Computed values

According to r²SCAN+rVV10, Bi2SnTe4 (R-3m) has a ratio of bulk modulus to shear modulus of 1.52, a speed of sound (longitudinal) of 2.86 km/s, a shear sound velocity of 1.69 km/s, an average sound velocity of 1.88 km/s, a Debye temperature of 172 K and a glass limit of κ_lat of 0.33 W/m·K. When it is measured, the Debye temperature is 184 K (single crystal, calorimetric, T^3 term of low-temperature heat capacity).
According to DFT-r2SCAN, Sn₆Pd₂Ni (P2₁/c) has a calculated E_g (with SOC) of 0.00 eV.
According to MACE-MPA-0 (machine-learned potential), Al₃In₄N₂Sb₅ (R3m) has a lowest Γ-point phonon frequency excluding acoustic modes (imaginary reported as negative) of -139.6 1/cm.
According to rev-vdW-DF2, a sheet of SnAsSe3 (two layers, parallel, Se over a deeper Se) has a near-Fermi-level density of states (DOS, window half-width ≈ 0.2 eV) of 0.524 states/eV per atom.
According to r²SCAN+rVV10, a-SiO₁.₄₇₉N₀.₃₄₇ (remark: a learned potential made the glass) has a high-frequency dielectric constant ε_∞ of 2.52 and a static dielectric constant ε_0 of 4.77.
According to DFT-r2SCAN, IrRhCoTa (Pmmm) has a magnitude of the Co spin magnetic moment with spin-orbit coupling of 1.57 μ_B.
According to AM05+SOC, MgSc2Ir (Fm-3m) has a near-Fermi-level density of states (DOS, window half-width ≈ 0.2 eV) of 0.768 states/eV per atom and a mean Fermi velocity ⟨v_F⟩ of 2.684 10⁵ m/s.
According to r²SCAN+rVV10 and r²SCAN, bismuth disulfide (P2₁) (remark: signs depend on the cell's orientation) has a d34 coefficient of 1.0 pC/N and a d36 coefficient of -0.1 pC/N.
At the r²SCAN+rVV10 shifted to the HSE06 gap level, BaSrMgAsP (Cmc21) shows a calculated E_onset − E_g of 0.17 eV, a direct absorption onset at α = 10 μm⁻¹ of 2.47 eV, a direct absorption coefficient at 589 nm of 2.3 per μm and an ideal solar conversion efficiency of a 0.5 micron thick PV cell without phonon-assisted absorption of 20.0 %.
According to vdW-DF3-opt1, Sn₂AlYMg (P3m1) has a near-Fermi-level density of states (DOS, window half-width ≈ 0.2 eV) of 0.195 states/eV per atom.
At the DFT-r2SCAN level, CrBeLa₃S₇ (P6₃) (300 K) shows a frequency below which phonons contribute 50% of κ_L of 39 1/cm and a frequency below which phonons contribute 90% of κ_L of 151 1/cm.
At the G0W0 with spin-orbit coupling level, Hg3Cd4O6(OH)Cl (P21/c) shows a calculated bandgap energy of 2.44 eV.
According to DFT-r2SCAN, ordered Ga₀.₂₅Al₀.₇₅N (Cm) (remark: signs depend on the cell's orientation) has a clamped-ion electro-optic coefficient r51 of 0.06 pm/V, a clamped-ion electro-optic coefficient r11 of 0.30 pm/V, a clamped-ion electro-optic coefficient r13 of 0.06 pm/V, a clamped-ion electro-optic coefficient r21 of 0.00 pm/V, a clamped-ion electro-optic coefficient r33 of 0.02 pm/V and a clamped-ion electro-optic coefficient r62 of 0.00 pm/V.
At the r²SCAN with HSE06 band edges level, F at the O position in YBaKSi₂O₇ (P2₁/c) (Wyck. 4e, frac. coords [0.26, 0.54, 0.63]) shows a zero-phonon line energy E_ZPL for capture of a hole by the defect with charge -1 of 5.03 eV, a Franck–Condon relaxation energy on hole trapping by the -1 charge state of 1.47 eV, a mean phonon energy E_ph for capture of a hole by the -1 charge state of 72 meV, a Huang–Rhys factor (lower bound) for hole capture in the -1 charge state of 20.5, a classical barrier ΔE_b for non-radiative hole capture in the -1 charge state of 2.15 eV and a peak emission energy E_em for hole capture at charge -1 (if radiative) of 3.56 eV.
At the BLYP level, AlCdIr₂ (P4/mmm) (in the unit cell of Ir₂ZnAl) shows a near-Fermi-level density of states (DOS, window half-width ≈ 0.2 eV) of 0.294 states/eV per atom.
At the r²SCAN with HSE06 band edges level, Zn at the Cu position in Cu₂Mg₂Sr₃As₄ (P3̄m1) (growth conditions giving the lowest defect formation energy) shows an E_f(q = +1, E_F = E_VBM) of 0.07 eV.
At the DFT-r2SCAN level, GaIrNi (C2/m) shows a total spin moment M_spin with spin–orbit coupling (SOC) of 0.55 μB per formula unit.
According to DFT-r2SCAN, AgBS₂O₈ (P4/ncc) has a Fröhlich α (electrons) of 5.21, a conduction-band polaron binding energy of 187 meV, an electron polaron effective mass of 3.0 m_e and a mean polar LO phonon energy of 33 meV.
According to optB88-vdW, cadmium silicon phosphide (I4̄2d) has a unit cell dimension a of 5.717 Å and a c of 10.576 Å. In the lab, CdSiP2 (I-42d) shows a = 5.678, c = 10.431 Å (chalcopyrite, 298 K).
According to Stillinger-Weber (force field), Hg₂CdZnTe₄ (Cm) has an average volume per atom of 32.3 A^3/atom.
At the r²SCAN+rVV10 level, Al₂InAs₃ (Cc) (300 K) shows a phonon thermal conductivity along the a axis of 22 W/m·K, a κ_L,b of 19 W/m·K and a c-axis phonon thermal conductivity k_ph of 20 W/m·K.
According to AMSET (on HSE06's bands), Y₂CS (P6₃/mmc) (wavelength: 850, thickness: 600, diameter: 5, bias: 1.2, gap: HSE06, bands: hse06, electron mobility: 120) (remark: with an input set by hand) has a hole drift mobility in the photodiode of 108.2 cm2/V·s.
At the DFT-HSE06 level, orthorhombic VCaO₃ (Pnma) shows a largest absolute integrated magnetization in any V atomic sphere of 0.76 μ_B.
According to r²SCAN+rVV10, BiY₆P₂Te₃ (C2/m) has a worst-axis ρ_0λ of 67.5 ×10⁻¹⁶ Ω m².